DFT results

Formula, Symmetry, Method, Result, experiment
triclinic Ba6 F34 Mg11, "P-1, No. 2", HSE06 hybrid DFT, calculated Eg^dir 9.04 eV, -
monoclinic Cr1 K2 Np1 Te4, "P2/m, No. 10", HSE06 hybrid DFT, calculated Eg^dir 0.61 eV, -
Na2LaSbS4, Imma, HSE06 hybrid DFT, calculated Eg^dir 2.65 eV; calculated E_gap with SO coupling 2.05 eV; calculated smallest direct gap including spin–orbit coupling (SOC) 2.60 eV, -
monoclinic Cd1 Hg2 S3, "Cc, No. 9", HSE06 hybrid DFT, calculated Eg^dir 0.92 eV; calculated E_gap with SO coupling 0.91 eV; ρ_calc 6.54 g/cm³; energy relative to competing phases 2 meV atom⁻¹, -
cubic Bi1 Cs3 O3, "P2₁3, No. 198", HSE06 hybrid DFT, calculated Eg^dir 4.33 eV; calculated E_gap with SO coupling 4.22 eV; calculated smallest direct gap including spin–orbit coupling (SOC) 4.22 eV, -
Cd(OH)Br, P63mc, HSE06 hybrid DFT, calculated Eg^dir 2.90 eV; calculated E_gap with SO coupling 2.72 eV; calculated smallest direct gap including spin–orbit coupling (SOC) 2.72 eV, -
orthorhombic Cs1 Hf1 Na1 O3, "Cmcm, No. 63", HSE06 hybrid DFT, calculated Eg^dir 5.55 eV; calculated E_gap with SO coupling 5.41 eV; calculated smallest direct gap including spin–orbit coupling (SOC) 5.55 eV, -
orthorhombic Ba1 S2 Zn1, "Pnma, No. 62", HSE06 hybrid DFT, calculated Eg^dir 3.23 eV; calculated E_gap with SO coupling 3.20 eV, -
CuSeO4·5H2O, P-1, r2SCAN+U+rVV10, calculated Eg^dir 2.87 eV, -
rhombohedral B2 Mg1 O6 Si1, "R-3, No. 148", HSE06 hybrid DFT, calculated Eg^dir 8.05 eV; calculated E_gap with SO coupling 7.79 eV, -
rhombohedral Mg9 Si5, "R-3c, No. 167", HSE06 hybrid DFT, calculated Eg^dir 0.62 eV; calculated E_gap with SO coupling 0.46 eV, -
trigonal F6 Na1 Pu1 V1, "P-31c, No. 163", HSE06 hybrid DFT, calculated Eg^dir 2.73 eV, -
orthorhombic LaScO3, Pnma, HSE06 hybrid DFT, calculated Eg^dir 5.87 eV; calculated E_gap with SO coupling 5.85 eV; ρ_calc 5.81 g/cm³; energy relative to competing phases -43 meV atom⁻¹, "band gap 6.0 eV (onset of optical conductivity), density 5.786 g/cm³ (perovskite, from unit-cell volume)"
orthorhombic Br5 Fr4 Rb1, "Immm, No. 71", r2SCAN+rVV10, calculated Eg^dir 4.38 eV; calculated E_gap with SO coupling 4.14 eV; calculated smallest direct gap including spin–orbit coupling (SOC) 4.23 eV, -
monoclinic Lu1 O9 Ta3, "P2₁/m, No. 11", HSE06 hybrid DFT, calculated Eg^dir 4.28 eV; calculated E_gap with SO coupling 4.10 eV, -
cubic Ca1 H6 Li1 Rh1, "F-43m, No. 216", HSE06 hybrid DFT, calculated Eg^dir 4.78 eV; calculated E_gap with SO coupling 4.02 eV, -